DFT results

[r²SCAN+U] YCd2NpO6 (R3): 4d orbital population per Y atom (occupied states) = 1.2, normalized first moment of the occupied Y 4d projected density of states about the VBM = -3.58 eV, 4d orbital population per Cd atom (occupied states) = 9.9, normalized first moment of the occupied Cd 4d projected density of states about the VBM = -7.49 eV, 6d orbital population per Np atom (occupied states) = 1.6, normalized first moment of the occupied Np 6d projected density of states about the VBM = -4.06 eV
[r2SCAN] La2Ni2SbAs (P-6m2): EFG Vzz (La) = -2.90 ×10²¹ V/m², ηQ(La) = 0.00, La quadrupolar coupling magnitude = 14.4 MHz, highest nuclear quadrupole resonance frequency of lanthanum = 3.09 MHz, EFG Vzz (Sb) = -0.81 ×10²¹ V/m², ηQ(Sb) = 0.00
[r2SCAN] monoclinic PrSc3(BO3)4 (remark: 4f levels left out): E_above_hull = 0.0 meV per atom, mass density = 3.84 g/cm^3
[r2SCAN] CaLaPdAu (Amm2), (001) surface, La-terminated, with Pd beneath: E_vac − EF = 2.61 eV
[r²SCAN+rVV10] FeNbTe2 (Pmna): Fe 3d projected DOS at the Fermi level (states/eV per Fe atom) = 0.44, Nb 4d projected DOS at the Fermi level (states/eV per Nb atom) = 0.69, Te 5s projected DOS at the Fermi level (states/eV per Te atom) = 0.006, Te 5p projected DOS at the Fermi level (states/eV per Te atom) = 0.13
[optB86b-vdW] V2Pd2C (R-3m): ΔHf = -0.43 eV per atom
[r²SCAN+rVV10] SiH2S (Pmmn): EFG Vzz (S) = -14.9 ×10²¹ V/m², ηQ(S) = 0.57, S quadrupolar coupling magnitude = 25.1 MHz, highest nuclear quadrupole resonance frequency of sulfur = 13.2 MHz
[r2SCAN] Ba3Bi2O7 (I4/mmm): interband ε2 at 0.5 eV = 0.00, interband ε2 at 0.75 eV = 0.81, interband ε2 at 1 eV = 11, interband ε2 at 1.25 eV = 1.5, interband ε2 at 1.5 eV = 0.00, interband ε2 at 2 eV = 0.00
[r2SCAN] Pt7Ag4 (Cm): ΔHf = -0.01 eV per atom
[r²SCAN+rVV10 with HSE06 band edges] film of I-42d ZnSnP2(100) on I-42m Cu2WS4(001): band offset VBM(ZnSnP2) − VBM(Cu2WS4) = 0.897 eV, band offset CBM(ZnSnP2) − CBM(Cu2WS4) = 0.312 eV
[r2SCAN] YCu2Au4 (I4/mmm): EFG Vzz (Y) = 1.58 ×10²¹ V/m², ηQ(Y) = 0.01, EFG Vzz (Cu) = -0.18 ×10²¹ V/m², Cu quadrupolar coupling magnitude = 0.965 MHz, highest nuclear quadrupole resonance frequency of copper = 0.483 MHz
[HSE06] YVO4 (I41/amd), O vacancy (remark: further charges may be stable): (2+/+) charge transition level above the VBM = 2.63 eV, (2+/+) charge transition level below the CBM = 1.94 eV, (+/0) charge transition level above the VBM = 3.63 eV, (+/0) charge transition level below the CBM = 0.94 eV
[r²SCAN+rVV10] Pt2SnTe3 (P-3m1): 5s orbital population per Te atom (occupied states) = 1.8, occupied Te 5s band center relative to the Fermi level = -12.15 eV, 5p orbital population per Te atom (occupied states) = 4.1, occupied Te 5p band center relative to the Fermi level = -4.03 eV
[r²SCAN and r²SCAN+rVV10] Ba2SrBi2 (Cmc2_1) (remark: signs depend on the cell's orientation): ionic part of the EO coefficient r23 = 5.05 pm/V, ionic part of the EO coefficient r42 = 1.56 pm/V, ionic part of the EO coefficient r13 = 3.35 pm/V, ionic part of the EO coefficient r51 = -0.05 pm/V, ionic part of the EO coefficient r33 = 0.67 pm/V
[r²SCAN+rVV10 for the defects, against the other code's G0W0 band edges] Ca2Sn2O5Cl2 (I4/mmm): p-type doping limit above the G0W0 VBM = 2.44 eV, n-type pinning energy below the G0W0 conduction band minimum = -0.11 eV
[r2SCAN] IrPdCuSn (F-43m), 193Ir Mössbauer spectrum: Ir IS vs. Ir metal = -1.02 mm/s, Ir quadrupole splitting = 0.00 mm/s
[r2SCAN] Y2AcS4 (Cmcm): spectral width of the hyperbolic regime = 0.41 eV, avg. Im ε_inter for λ from 800 to 2500 nm = 7.2
[HSE06+BSE] KBiSn2O6 (R3), same cell size and shape as KBiTi2O6: reflectance R at λ = 589 nm = 14.81 %, real part of the complex refractive index at 589 nm = 2.252
[r²SCAN+rVV10] Mg4HgCd2ZnSb16 (I222): ΔHf = -0.11 eV per atom
[r²SCAN+rVV10] Ca2SiSe4 (P2_1/m): splitting of the top two valence bands = 0.46 eV
[r²SCAN+rVV10] BaSrNiRh (R3m): plasma frequency = 2.32 eV, vF,rms = 3.41 ×10⁵ m/s, figure of merit ρ0λ = 37.1 ×10⁻¹⁶ Ω m², plasma frequency along the direction where it is lowest = 1.63 eV, max. plasma freq. = 2.60 eV, ρλ along the most favorable axis = 28.7 ×10⁻¹⁶ Ω m²
[HSE06] Ba4In6O13 (Iba2): V/N = 15.7 Å³/atom; vs expt.: volume 15.51 Å³/atom (diffraction)
[WC] B4P2BiSb (P3m1): near-Fermi-level density of states (DOS, window half-width ≈ 0.2 eV) = 0.096 states/eV per atom
[r²SCAN+U] Li4NiTiO6 (C2): electron effective mass along a direction 6° from [101] = 1.8 mₑ, conduction-band effective mass along b = 4.6 mₑ, electron effective mass along a direction 7° from [10−1] = 14 mₑ
[r2SCAN] wurtzite ZnTe: theoretical minimum direct energy gap = 1.83 eV; vs expt.: ZnTe (P63mc): band gap 2.3 eV (nanostructure, micro-photoluminescence of single nanowires at room temperature)
[r2SCAN] SrZnAsO (P-3m1): elastic stiffness constant C11 = 130 GPa, elastic stiffness constant C12 = 58.0 GPa, elastic stiffness constant C13 = 35.5 GPa, elastic stiffness constant C33 = 137 GPa, elastic stiffness constant C44 = 34.6 GPa, elastic stiffness constant C14 = -12.1 GPa
[r²SCAN + spin-orbit coupling] Ca3P4 (Fdd2) (remark: The undoped crystal's own electrons and holes change the coefficient by 10 μV/K or more up to 10¹⁹ per cm³ at 900 K, and the second set's often at heavier doping and lower temperature too. Those values hang on the gap, and on giving electrons and holes the same relaxation time. r2SCAN usually makes a gap too narrow. HSE06 gives these bands a gap of 1.47 eV): undoped Seebeck coefficient at 600 K = -507 μV K⁻¹, undoped Seebeck coefficient at 900 K = -345 μV K⁻¹
[HSE06] ZnVTeO6 (C2/c): theoretical minimum direct energy gap = 2.90 eV, theoretical fundamental gap including spin–orbit effects = 2.75 eV
[r2SCAN] Ti6CoCu (I4/mmm): near-Fermi-level density of states (DOS, window half-width ≈ 0.2 eV) = 0.948 states/eV per atom, Voigt–Reuss–Hill shear modulus = 58.59 GPa, VRH-averaged elastic modulus E = 153.6 GPa, elastic stiffness c11 = 204.7 GPa, elastic stiffness c12 = 99.62 GPa, elastic stiffness c13 = 111.4 GPa
[HSE06 + spin-orbit coupling] Sr3Ga3Ge2TaO14 (P321), electron transport: Seebeck coefficient (1e+18 cm⁻³ doping, 600 K) = -484 μV K⁻¹, Seebeck coefficient (1e+19 cm⁻³ doping, 600 K) = -289 μV K⁻¹, Seebeck coefficient (1e+20 cm⁻³ doping, 600 K) = -118 μV K⁻¹
[r2SCAN] Cu5Sb (Cmmm): EFG Vzz (Sb) = 4.73 ×10²¹ V/m², ηQ(Sb) = 0.22, Sb quadrupolar coupling magnitude = 62.1 MHz, highest nuclear quadrupole resonance frequency of antimony = 18.5 MHz
[r2SCAN] LaNi2Ir3 (P6/mmm): mass density = 14.23 g/cm^3, decomposition energy ΔEd (compound minus competing phases) = -30 meV per atom, atomisation energy per atom = 6.22 eV per atom, DOS at the Fermi level = 0.78 per eV per atom